Computed values

According to r2SCAN+rVV10, Na₂CaPuBr₈ [P2/m] has a total magnetic moment per atom of 0.33 Bohr magnetons per atom.
At the r2SCAN level, CaY₂Ni₄Ga₂ [C2/m] shows an absorption cross section per unit volume of a small sphere in water from 400 to 700 nm of 20 μm²/μm³ and an absorption cross section per unit volume of a small sphere in water from 700 to 1350 nm of 5.8 μm²/μm³.
At the a dielectric-dependent hybrid with spin–orbit coupling level, the lanthanum aluminate/CaSn₀.₂₅Ti₀.₇₅O₃ heterojunction, pseudomorphic on LaAlO₃(001) (remark: this method failed a lab check: barrier for electrons) shows a conduction-band edge of CaSn₀.₂₅Ti₀.₇₅O₃ above that of LaAlO₃ of -1.366 eV.
According to r2SCAN, Na₃CrTi₂S₆ [C2/m] has a saturation magnetic polarisation Js of 0.054 T and a spin polarization at EF of -100 %.
At the HSE06+D3 level, TeP2O6F2 [P-3] (+1% biaxial strain in the (0001) plane) shows a computed bandgap energy of 5.05 eV.
According to r2SCAN+U, FeGe₂O₄ [P4₁22] has an opposite-spin valence band edge below the VBM of 0.11 eV and a conduction band edge splitting ΔEc between spin channels of 0.22 eV.
According to PBEsol+D3(BJ), antifluorite dimagnesium silicide (remark: without LO-TO splitting) has a highest-frequency Γ mode without LO–TO splitting of 304 cm^-1. When Mg2Si (Fm-3m) is measured, the highest zone-centre phonon is 266.9 cm⁻¹ (300 K, infrared-active TO mode).
According to r2SCAN+rVV10, cadmium selenide (110) (F4̄3m)/potassium trisulfide (110) (Cmc2₁) has a separation work of 0.36 J m⁻², a shortest nearest-neighbor distance across the interface of 2.63 Å and a potential step due to the interface dipole of 1.47 eV.
According to r2SCAN+rVV10 with HSE06 band edges, an antimony-on-gallium antisite in GaAl₂Sb₃ [Cc] (in the growth that favours it most) (remark: further charges may be stable) has an E_form at the VBM (q = +2) of 0.53 eV, an E_form at the VBM (q = +1) of 0.96 eV and an E_form at the VBM (q = 0) of 1.76 eV.
According to r2SCAN with spin–orbit coupling, n-type conduction in AgCuAl₂S₄ [I4̄2m] has a thermoelectric power at 600 K and a carrier density of 1e+18 cm⁻³ of -410 uV/K, a thermoelectric power at 600 K and a carrier density of 1e+19 cm⁻³ of -219 uV/K and a thermoelectric power at 600 K and a carrier density of 1e+20 cm⁻³ of -75 uV/K.
According to r2SCAN+U, Ba₃Cu₃Sc₄O₁₂ [I4/mcm] has a distance to the convex hull of 0.0 meV/atom and a ρ of 5.44 g/cc.
At the r2SCAN+rVV10 level, Ba₂Rh₂GeSi [P4mm] shows a distance to the convex hull of 0.0 meV/atom, an E_coh of 4.96 eV/atom and a ρ of 5.77 g/cc.
At the r2SCAN+rVV10 shifted to the HSE06 gap level, CsLaS₂ [R3̄m] shows a refractive index n (λ → ∞) of 2.13, a high-frequency relative permittivity of 4.55, a refractive index at 589 nm of 2.23, a Δn(λ → ∞) of 0.077, an optical anisotropy Δn (589 nm) of 0.095 and an Abbe coefficient of 15.
At the HSE06 level, a complex of carbon incorporated on the gallium sublattice and fluorine incorporated on the nitrogen sublattice in wurtzite gallium mononitride [P6₃mc] shows a (3+/2+) level relative to the valence band maximum of 2.14 eV, a (3+/2+) level's depth below the conduction band minimum of 1.05 eV, a (2+/0) level relative to the valence band maximum of 2.93 eV and a (2+/0) level's depth below the conduction band minimum of 0.27 eV.
At the r2SCAN level, Na₃Pu₃SnS₈ [R3̄m] shows a size of the spin moment per plutonium atom with spin-orbit interaction included of 4.51 Bohr magnetons and a net spin moment with SOC of 14.42 μB per formula unit.
At the r2SCAN+rVV10 level, rhombohedral K₂Sn₂O₃ shows an incompressibility of 36 GPa.